Calculated properties

Compound & Symmetry & Case & Theory & Remark & Result & lab value \\
\hline
MnAuZn & I4mm & - & r2SCAN + spin-orbit coupling & - & MAE density -4.31 MJ/m³; magnetocrystalline anisotropy (MCA) -1.3 meV per magnetic atom; spin part of the magnetisation 1.08 T & - \\
W2VSnS8 & Imm2 & -1.5% biaxial strain in the (010) plane & HSE12s & - & calculated E$_g$ 0.00 eV & - \\
NiPd$_3$Zn & C2/c & - & r2SCAN + spin-orbit coupling & - & spin part of the magnetisation 0.21 T & - \\
LaAu$_2$InGe & P4/nmm & - & r²SCAN & - & PDOS(E$_F$) of lanthanum 5d orbitals per eV per atom of La 0.59; PDOS(E$_F$) of lanthanum 4f orbitals per eV per atom of La 0.095; PDOS(E$_F$) of gold 5d orbitals per eV per atom of Au 0.083; PDOS(E$_F$) of indium 5s orbitals per eV per atom of In 0.035; PDOS(E$_F$) of indium 5p orbitals per eV per atom of In 0.28; PDOS(E$_F$) of germanium 4s orbitals per eV per atom of Ge 0.028 & - \\
rhombohedral Y₂CoWO₆ & R3̄ & - & WC & - & maximum local spin moment 1.939 Bohr magnetons & - \\
Fm-3m Ag(110) on F-43m BeTe(110) & - & - & r2SCAN+rVV10 & this method failed a lab check: work of separation & work of interfacial separation 0.773 J/m2 & - \\
Mn2TiV3(PO4)6 & P1 & - & r2SCAN+U shifted to the HSE06 gap & - & calculated onset energy in excess of the band gap E$_g$ 0.01 eV; optical absorption edge at 10 μm⁻¹ (direct transitions only) 3.41 eV; α at 589 nm (direct transitions only) 1.5 per μm; photovoltaic efficiency limit of a 0.5 μm film from direct optical transitions 15.5 % & - \\
CdZnSeTe & P3m1 & - & PBEsol & without LO-TO splitting & top zone-centre optical mode 220 1/cm & - \\
Ni6SbAs & P4/mmm & 121Sb Mössbauer spectrum & r²SCAN & - & Sb isomer shift relative to InSb 2.91 mm/s; eQV_zz(Sb) -0.46 mm/s; V$_{zz}$ at the Sb nucleus 1.06 ×10²¹ V/m²; η$_Q$(Sb) 0.00 & - \\
NaMg3Al6Si6O18(BO3)3(OH)4 & R3m & - & r²SCAN & - & CBM effective mass 0.53 m_e & - \\
SrNi$_2$Fe$_2$O$_7$ & I4/mmm & - & r2SCAN+U & - & electronic DOS at the Fermi energy 0.19 per eV per atom & - \\
Y$_4$In$_3$ & R$\bar{3}$ & - & r²SCAN & - & PDOS(E$_F$) of yttrium 4d orbitals per eV per atom of Y 0.98; PDOS(E$_F$) of indium 5s orbitals per eV per atom of In 0.024; PDOS(E$_F$) of indium 5p orbitals per eV per atom of In 0.32 & - \\
InSbO$_3$ & P2$_1$ & - & r2SCAN+rVV10 & - & calculated minimum vertical gap between the valence and conduction bands 2.95 eV & - \\
CsNaCdS2 & I-4m2 & - & SevenNet-0 (machine-learned potential) & - & VRH shear modulus G 9.22 GPa; E$_{Hill}$ 24.12 GPa; elastic stiffness coefficient c$_{11}$ 46.69 GPa; elastic stiffness coefficient c$_{12}$ 13.62 GPa; elastic stiffness coefficient c$_{13}$ 10.99 GPa; elastic stiffness coefficient c$_{33}$ 29.30 GPa & - \\
Zn4TeSe3 & R3m & - & HSE06 & - & calculated E$_g$ 1.51 eV & - \\
PCl$_3$ & P6$_3$ & at 0.5 GPa & HSE06+BSE & - & binding energy of the lowest zero-momentum exciton 1.893 eV; energy of the first bright exciton 3.422 eV; refractive index at 589 nm including excitonic effects 1.897 & - \\
Rb$_4$TiO$_4$ & C2/c & (021) facet & r²SCAN & - & surface ionization potential 2.56 eV & - \\
Ti$_3$GeN$_2$ & P6$_3$/mmc & - & r²SCAN & - & critical temperature T$_c$ (Coulomb pseudopotential μ* = 0.10) 5.0 K; critical temperature T$_c$ (Coulomb pseudopotential μ* = 0.16) 1.7 K & - \\
zinc-blende CoN & - & -3% uniaxial strain along [110] & r²SCAN & - & lowest zone-center optical phonon frequency (negative if imaginary) 633.0 1/cm & - \\
Ti6O2N & P-31m & - & r²SCAN & metallic, and in good metals electrons carry most of the heat & bulk/shear modulus ratio 1.99; longitudinal sound velocity 8.19 km s⁻¹; transverse speed of sound 4.49 km s⁻¹; average elastic wave velocity v$_m$ 5.01 km s⁻¹; characteristic Debye temperature Θ 649 K; κ$_{ph}$,min 1.8 W/m·K & - \\
La$_4$RuAu & C2/c & - & SG4 & doubtful: it includes the strain energy of another functional's geometry & ΔE$_f$ -0.35 eV atom⁻¹ & - \\
Cm$_2$Sb & I4/mmm & - & r2SCAN+rVV10 & - & n(Sb 5p) per atom summed over filled states 3.5; band center ε_5p − E$_F$ of occupied Sb states -3.16 eV & - \\
cubic indium phosphide (110)/orthorhombic Y$_3$TaO$_7$(100) & - & - & r2SCAN+rVV10 & - & work of interfacial separation 0.94 J/m2; closest atomic contact across the interface 2.19 angstrom; interface dipole (ID) 1.95 eV & - \\
Sr$_2$Ag$_2$CoO$_2$Se$_2$ & I4/mmm & - & r²SCAN & - & D(E) averaged from about 0.2 eV below to about 0.2 eV above E$_F$ 0.478 states/eV per atom; spin polarization near the Fermi level -89.24 %; maximum local spin moment 2.286 Bohr magnetons & ordered moment = 3.7 μB (for Co, 5 K, powder neutron diffraction) \\